GGA-PBEsol gives CuH<sub>6</sub>Na<sub>2</sub>Pd (Fm-3m, #225) a volume per atom of 8.8 Å^3/atom.

HSE gives AsAuO<sub>3</sub> (C2/m, #12) a volume per atom of 12.8 Å^3/atom.

r2SCAN+rVV10 predicts that Li4TiO4 (Cmcm) has a volume per atom of 9.8 Å^3/atom.

As measured, CuNiSb2 (P-3m1) has a volume of 18.26 Å³/atom (diffraction). r²SCAN gives CuNiSb<sub>2</sub> (P-3m1, #164) a volume per atom of 18.3 Å^3/atom.

Experimentally, FeSb2Sc6 (P-62m) has a volume of 21.81 Å³/atom (diffraction). GGA-PBE predicts that FeSb<sub>2</sub>Sc<sub>6</sub> (P-62m, #189) has a volume per atom of 21.9 Å^3/atom.

r²SCAN predicts that In<sub>5</sub>Ti<sub>2</sub> (Cmmm, #65) has a volume per atom of 22.1 Å^3/atom.

When TiO2 (P42/mnm) is measured, the volume is 10.41 Å³/atom (diffraction). HSE06+D3 gives TiO2 (Pmmn) a volume per atom of 10.7 Å^3/atom.

r²SCAN predicts that FK<sub>2</sub>O<sub>3</sub>RbSe (Cm, #8) has a volume per atom of 19.6 Å^3/atom.

GGA-PBE predicts that LaRbSe<sub>4</sub> (P4/nbm, #125) has a volume per atom of 31.0 Å^3/atom.

Experimentally, Na3PS4 (P-421c) has a volume of 21.44 Å³/atom (300 K, diffraction). r²SCAN gives tetragonal Na3PS4 (P-421c) a volume per atom of 21.3 Å^3/atom.

In the lab, Ag2GeK2S4 (C2/c) shows a volume of 24.66 Å³/atom (diffraction). HSE gives Ag<sub>2</sub>GeK<sub>2</sub>S<sub>4</sub> (I222, #23) a volume per atom of 26.0 Å^3/atom.

r2SCAN+U predicts that F<sub>5</sub>Fe<sub>2</sub>H<sub>2</sub>N (C2, #5) has a volume per atom of 10.6 Å^3/atom.

LDA predicts that CdS<sub>2</sub>Zn (P-4m2, #115) has a volume per atom of 21.2 Å^3/atom.

r²SCAN gives BiHLa<sub>6</sub>O<sub>13</sub>Se<sub>4</sub> (P1, #1) a volume per atom of 17.5 Å^3/atom.

r2SCAN+rVV10 gives CsPO3 (P21/c) a volume per atom of 18.1 Å^3/atom.

When Os2Zr (P63/mmc) is measured, the volume is 16.57 Å³/atom (diffraction). GGA-PBEsol gives Os<sub>2</sub>Zr (P6<sub>3</sub>/mmc, #194) a volume per atom of 16.5 Å^3/atom.